Computed values

* tetragonal Sr2Au3Sn4Bi (space group P-4m2, no. 115): DFT-r2SCAN distance between the nearest gold and tin atoms 2.66 angstrom, distance between the nearest tin and bismuth atoms 2.95 angstrom, distance between the nearest strontium and tin atoms 3.66 angstrom
* monoclinic CaIrZnAl (space group C2/m, no. 12): DFT-r2SCAN C44 37.2 GPa, C55 29.9 GPa, C66 30.5 GPa, C15 -3.0 GPa, C25 -0.3 GPa, C35 7.0 GPa
* C5H4Cl2Cu3N3 (space group P21/m): r²SCAN + SOC (remark: The undoped crystal's own electrons and holes change the coefficient by 10 μV/K or more up to 10¹⁸ per cm³ at 600 K and up to 10²⁰ at 900 K, and the second set's often at heavier doping and lower temperature too. Those values, of which some even have their sign reversed, hang on the gap, and on giving electrons and holes the same relaxation time. r2SCAN usually makes a gap too narrow. HSE06 gives these bands a gap of 2.11 eV; The holes are so heavy that they may hop rather than move in bands, which the calculation assumes) intrinsic S at T = 600 K (DOS scattering model) -775 μV/K, intrinsic S at T = 900 K (DOS scattering model) -551 μV/K
* orthorhombic La2IrIn (space group Cmcm, no. 63): DFT-r2SCAN λ_dip (reflectance) 520 nm, minimum reflectance of the dip 39 %
* Ti3N4 (space group Pnma): DFT-r2SCAN mean atomic volume 10 Å³ per atom
* CaAs2O6 (space group C2/c): a hybrid's calculation of manganese's light (HSE06 ΔSCF on r²SCAN+U's structure, scaled to measurement) luminescence energy of divalent manganese 2.26 eV
* trigonal BaLaPd2Ga2 (space group P-3m1, no. 164), Au_Pd, substituted fraction x = 1/8: DFT-HSE06 (remark: doubtful) ΔE_sub 0.2 eV
* rhombohedral Zr3O (space group R32, no. 155): DFT-r2SCAN vibrational free energy at 50 K 42 meV atom⁻¹, vibrational free energy at 100 K 40 meV atom⁻¹, vibrational free energy at 200 K 26 meV atom⁻¹, vibrational free energy at 298 K 2 meV atom⁻¹, vibrational free energy at 600 K -111 meV atom⁻¹, vibrational free energy at 1000 K -319 meV atom⁻¹